{"formula": "C3H5N3O5Sr", "sg": "Ima2", "xc": "r2SCAN+rVV10", "mean atomic volume [Å³/atom]": 9.0}
{"formula": "Mo2GaB2", "sg": "Cmmm, #65", "xc": "r2SCAN", "mean atomic volume [Å³/atom]": 11.1}
{"formula": "C14H4Br10", "sg": "P-1, #2", "xc": "PET-OMat-S+D3(BJ) (machine-learned potential)", "mean atomic volume [Å³/atom]": 17.3, "lab value": "volume = 17.65 Å³/atom (273 K, diffraction)"}
{"formula": "VRhPt4", "sg": "Cmc21, #36", "xc": "r2SCAN", "mean atomic volume [Å³/atom]": 14.6}
{"formula": "RuNi4Pd", "sg": "P4/mmm, #123", "xc": "PET-OMat-S (machine-learned potential)", "mean atomic volume [Å³/atom]": 12.1}
{"formula": "UVP", "sg": "Pnma", "xc": "r2SCAN", "mean atomic volume [Å³/atom]": 16.0}
{"formula": "BiTiNbO6", "sg": "Pna21, #33", "xc": "r2SCAN+rVV10", "mean atomic volume [Å³/atom]": 12.2}
{"formula": "CdZnO2", "sg": "Pmn21, #31", "xc": "r2SCAN", "mean atomic volume [Å³/atom]": 13.7}
{"formula": "V2FeB2", "sg": "P4/mbm", "xc": "r2SCAN", "mean atomic volume [Å³/atom]": 9.4}
{"formula": "NaLi3O4", "sg": "P-1, #2", "case": "P-1 order with 56% unlike pairs", "xc": "PBEsol", "remark": "doubtful: the cells may differ in a second way, such as a distortion that only some of them made, so their differences needn't come from the stated change", "mean atomic volume [Å³/atom]": 9.9}
{"formula": "Sc3Hf5N8", "sg": "R-3m, #166", "xc": "r2SCAN", "mean atomic volume [Å³/atom]": 11.5}
{"formula": "PNO", "sg": "I212121, #24", "case": "+1.6% uniaxial strain along [100]", "xc": "PBEsol+D3(BJ)", "mean atomic volume [Å³/atom]": 12.3}
{"formula": "ZrCrAl5", "sg": "P4/mmm, #123", "xc": "r2SCAN", "mean atomic volume [Å³/atom]": 17.2}
{"formula": "Ca2ScAsS2", "sg": "I4/mmm", "xc": "r2SCAN+rVV10", "mean atomic volume [Å³/atom]": 21.9}
{"formula": "NaInGa2I4", "sg": "P2/m, #10", "xc": "r2SCAN+rVV10", "mean atomic volume [Å³/atom]": 35.9}
{"formula": "ScTi2As", "sg": "Cmcm, #63", "xc": "r2SCAN", "mean atomic volume [Å³/atom]": 18.1}
{"formula": "C13H10N2O4", "sg": "Pc", "xc": "r2SCAN+rVV10", "mean atomic volume [Å³/atom]": 9.3}
{"formula": "CuCoO2", "sg": "P63/mmc, #194", "xc": "r2SCAN+U", "mean atomic volume [Å³/atom]": 9.8, "lab value": "CuCoO2 (R-3m): volume = 10.05 Å³/atom (diffraction)"}
{"formula": "MgAsF5", "sg": "Immm, #71", "xc": "PET-MAD-S 1.6 (machine-learned potential)", "mean atomic volume [Å³/atom]": 13.5}
{"formula": "RbAgSiBr6", "sg": "P312, #149", "xc": "LDA", "mean atomic volume [Å³/atom]": 31.0}
{"formula": "IrBrCl2", "sg": "C2/m, #12", "xc": "r2SCAN+rVV10", "mean atomic volume [Å³/atom]": 23.4}
{"formula": "CuAg2Al6", "sg": "Immm, #71", "xc": "r2SCAN", "mean atomic volume [Å³/atom]": 17.5}
{"formula": "TiTa2Ir", "sg": "P42/mmc, #131", "xc": "PET-OMat-S (machine-learned potential)", "mean atomic volume [Å³/atom]": 16.8}
{"formula": "W6Cu7", "sg": "R-3m, #166", "case": "+1% uniaxial strain along [1-100]", "xc": "EAM (force field)", "mean atomic volume [Å³/atom]": 13.9}
{"formula": "Ba2MnSi2O7", "sg": "P42/mnm, #136", "xc": "r2SCAN+U", "mean atomic volume [Å³/atom]": 15.7}
{"formula": "monoclinic CsHSO4", "xc": "r2SCAN", "mean atomic volume [Å³/atom]": 16.4, "lab value": "volume = 16.31 Å³/atom (diffraction)"}
{"formula": "anti-Ruddlesden-Popper Ca4Sb2O", "sg": "I4/mmm", "xc": "r2SCAN+rVV10", "mean atomic volume [Å³/atom]": 25.2, "lab value": "volume = 25.53 Å³/atom (diffraction)"}
{"formula": "ZrNb3", "sg": "Cmcm", "xc": "r2SCAN", "mean atomic volume [Å³/atom]": 19.2}
{"formula": "HgMgSe2", "sg": "Cmc21, #36", "xc": "PBEsol", "mean atomic volume [Å³/atom]": 26.7}
{"formula": "tetragonal KHF2", "xc": "HSE06+D3", "mean atomic volume [Å³/atom]": 13.2, "lab value": "volume = 13.68 Å³/atom (diffraction)"}
{"formula": "K2SrSnS4", "sg": "I-42m, #121", "case": "-3% biaxial strain in the (001) plane", "xc": "WC", "mean atomic volume [Å³/atom]": 24.7}
{"formula": "P4S10", "sg": "R3, #146", "xc": "r2SCAN+rVV10", "mean atomic volume [Å³/atom]": 29.8}